Computed values

formula & space group & system & method & result & expt. \\
\hline
Gd3V2B10 & P6/mmm, #191 & - & PBE & largest atomic magnetic moment 6.90 μB; μ0M 0.00 T; abs(P(EF)) 0.0 %; energy by which FM order is favored over the best competing order -3 meV per magnetic atom & - \\
Cr5Ga3 & I4/mcm & double counting: fixed, kelvin: 600 & PBEsol+DMFT at 600 K with a fixed double counting & spectral weight on magnetic ions normalised to the total at the poorer edge of the DMFT energy gap, assigned 0 if there is no gap or a broad band sets it 0.0 % & - \\
Ca(ClO2)2 & C2/m & - & HSE06, on the structure from r²SCAN+rVV10, of the electrons alone, at long wavelengths & n (HSE06) 1.737; birefringence at the HSE06 level 0.320 & - \\
NaLiS & F-43m, #216 & - & PET-OMAD-S (machine-learned potential) & incompressibility 43 GPa & - \\
ordered Mg0.5Cd0.5O & R-3m, #166 & - & HSE06 & calculated minimum direct band gap 3.42 eV & - \\
low cristobalite (silicon(IV) oxide) & - & -1% uniaxial strain along [110] & Vashishta (force field) & atomic volume 13.5 Å3/atom & unstrained SiO2 (P41212): volume = 14.27 Å³/atom (296 K, diffraction) \\
Heusler LiPd2Ga & - & - & PBEsol & mean linear thermal expansion coefficient at 300 K (full QHA, PBEsol) 16.1 ppm/°C; PBEsol thermal expansion mode cancellation ratio −α_neg/α_pos at 300 K 0.0 % & - \\
Hg7As6O18 & R32, #155 & - & r2SCAN & average effective mass of the heavier carrier 4.50 m0 & - \\
Ti3HfCN3 & R3m, #160 & - & PBE & calculated electronic band gap 0.00 eV & - \\
carborundum (SiC) & R-3m, #166 & - & PET-OMAD-S (machine-learned potential) & elastic stiffness c44 110.3 GPa; polycrystalline Poisson's ratio ν (Hill average) 0.188; speed of sound (longitudinal, polycrystalline) 11.45 km s⁻¹; vt (polycrystal) 7.093 km s⁻¹; θD^el 1051 K & SiC (3C, F-43m): Debye temperature = 1200 K (300 K); SiC (phase not stated): Poisson's ratio = 0.17 (ceramic grade SiC-1), longitudinal speed of sound = 11400 m/s (ceramic, sintered plate, average of nine points, ultrasonic pulse-echo), transverse speed of sound = 7.27 km/s \\
ScAl2N3 & I-4m2, #119 & -1.5% uniaxial strain along [110] & r2SCAN & calculated smallest direct gap 2.913 eV & - \\
KPdP & P4/mmm, #123 & - & r2SCAN & total magnetic moment per atom 0.00 Bohr magnetons per atom & - \\